Measured properties

When V2AlC (P63/mmc, 8 atoms per cell, single crystal, single-crystal X-ray diffraction) is measured, the volume of the conventional unit cell is 96.12 Å³, or 12.02 Å³ per atom.
When Ca4PtO6 (R-3c, hexagonal axes, Z = 6, 296 K, diffraction) is measured, the volume of the conventional unit cell is 849.5 Å³, or 12.87 Å³ per atom.
Researchers measured LiO (P63/mmc, 8 atoms per cell, diffraction) and found that its volume of the conventional unit cell is 66.96 Å³, or 8.37 Å³ per atom.
Researchers measured C8H11BrN (P-1, Z = 2, 298 K, diffraction) and found that its volume of the conventional unit cell is 418.5 Å³, or 9.96 Å³ per atom.
Researchers measured GaSe (P63/mmc, 8 atoms per cell, diffraction) and found that its volume of the conventional unit cell is 193.9 Å³, or 24.24 Å³ per atom.
Researchers measured Ca11Re4O24 (I41, Z = 4, diffraction) and found that its volume of the conventional unit cell is 1972 Å³, or 12.64 Å³ per atom.
When LaBPt2 (P6222, 12 atoms per cell, diffraction) is measured, the volume of the conventional unit cell is 208.6 Å³, or 17.38 Å³ per atom.
Researchers measured YCoGa5 (HoCoGa5 type, P4/mmm, Z = 1) and found that its volume of the conventional unit cell is 121.1 Å³, or 17.30 Å³ per atom.
When NaH6CN2ClO2 (C2, Z = 4, 293 K, diffraction) is measured, the volume of the conventional unit cell is 589.1 Å³, or 11.33 Å³ per atom.
When Ni2MnGa (austenite, Fm-3m, 16 atoms per cell) is measured, the volume of the conventional unit cell is 196.1 Å³, or 12.26 Å³ per atom.
When Mn6Si7Ni16 (Fm-3m, 116 atoms per cell, diffraction) is measured, the volume of the conventional unit cell is 1388 Å³, or 11.96 Å³ per atom.
When GdAu (Pm-3m, Z = 1, diffraction) is measured, the volume of the conventional unit cell is 46.38 Å³, or 23.19 Å³ per atom.